Simulation summary

Crystal  Space group  System  Functional  Remark  Result  observed
CsSc(SeO3)2  No. 62  -  GGA-PBEsol  -  volume 17.2 Å^3/atom  volume 17.12 Å³/atom (298 K, diffraction)
Ca5Cu6O12  No. 13  -  r²SCAN  -  E_form -1.84 eV per atom  -
Mn4Rh4Bi3Sb  No. 215  -  mBEEF  doubtful: it includes the strain energy of another functional's geometry  E_mix (ref. MnRhSb and MnRhBi, both F-43m) 0.833 meV per atom  -
Cs2RbCeF6  No. 14  -  r2SCAN+U  -  ΔE_hull 5 meV per atom; mass density 4.24 g/cm^3  -
CaVF6  P-1  -  r2SCAN+U and HSE06  -  ε_∞ 2.16; lattice contribution to the static dielectric constant 4.09; refractive index 1.47; Δn 0.013; normal-incidence reflectance below the band gap 0.036; optical polarizability 8.01 Å³ per formula unit  -
Zr6AlGe  No. 5  -  r²SCAN  -  mass density 6.24 g/cm^3; energy above the convex hull of competing phases 59 meV per atom; crystal binding energy relative to isolated atoms 5.60 eV per atom; density of states at the Fermi energy 1.06 per eV per atom  -
PuGe3  No. 221  -  r²SCAN  -  Ge 4p electron count per atom (filled states) 2.3; occupied Ge 4p band center relative to the Fermi level -3.13 eV  -
KTlPuBr6  P-31c  -  r2SCAN+rVV10  -  magnitude of the Pu spin magnetic moment with spin-orbit coupling 3.83 μ_B; total spin moment (SOC included) 3.86 μB per formula unit  -
Rh5In6  Immm  -  r²SCAN  -  real permittivity ε′ at 633 nm -2.4; ε_2 at 633 nm 13  -
YZnGe2  No. 139  -  r²SCAN  -  Ge 4p electron count per atom (filled states) 3.0; occupied Ge 4p band center relative to the Fermi level -2.62 eV  -
silver(I) tellurite  No. 14  -  r²SCAN  -  elastic stiffness C46 0.3 GPa  -
calcite-type TiBO3  R-3c  -  r²SCAN  the magnetic order is undecided  total magnetic moment per atom 0.20 μB per atom  -
La4Al2O9  No. 14  substitutional Si on the Al site (Si_{Al}), site 4e at 0.15 0.19 0.62, in the growth that favours it most  r2SCAN with HSE06 band edges  further charges may be stable  defect formation energy ΔH_D,q (q = +1, E_F = E_V) -4.23 eV  -
Hf4Ni2SbAs  No. 6  -  r²SCAN  -  DOS at the Fermi level (SOC included) 0.65 per eV per atom  -
Li2UCl5  Pmmn  -  r2SCAN+U  -  ΔE_hull 54 meV per atom; mass density 3.66 g/cm^3  -
BaSi4O9  No. 150  substitutional Cr on the Si site (Cr_{Si}), site 6g at 0.15 0.66 0.41  r2SCAN with HSE06 band edges  -  number of unpaired electrons per defect of charge +2 0.00; number of unpaired electrons per defect of charge +1 1; number of unpaired electrons per defect of charge 0 2; number of unpaired electrons per defect of charge -1 3; number of unpaired electrons per defect of charge -2 4  -
Bi2Cu3O8  P21/c  -  HSE  -  calculated band gap 0.00 eV  -
Ba3Sn2O7  I4/mmm  Sn on Ba's site, site 4e at 0 0 0.19  r2SCAN with HSE06 band edges  further charges may be stable  charge-state transition level (2+/0) referenced to the VBM 2.02 eV; charge-state transition level (2+/0) under the CBM 1.52 eV  -
Y0.125Gd0.875VO4  No. 141  random solid solution  r²SCAN  -  E_form -3.26 eV per atom  -
C2H12B2N2  No. 14  -  HSE06+BSE  -  binding energy E_b of the lowest-energy direct exciton 1.375 eV; energy of the first bright exciton 6.464 eV; refractive index at 589 nm including excitonic effects 1.756  -
Ba6AsTe2Br3  No. 12  -  r2SCAN+rVV10  -  DOS at the Fermi level (SOC included) 0.36 per eV per atom  -
Pb4HgF10  No. 166  -  r²SCAN  -  Pb 6s electron count per atom (filled states) 1.9; occupied Pb 6s band centre relative to the VBM -4.29 eV; Pb 6p electron count per atom (filled states) 0.7; occupied Pb 6p band centre relative to the VBM -3.26 eV; Hg 5d electron count per atom (filled states) 9.9; occupied Hg 5d band centre relative to the VBM -4.06 eV  -
RuIn2  P4/mmm  -  vdW-DF-cx  -  calculated band gap 0.00 eV  -
TlPu3Br8  R-3m  -  r2SCAN+rVV10  -  net magnetization 0.40 T; DOS spin polarization at E_F 100 %  -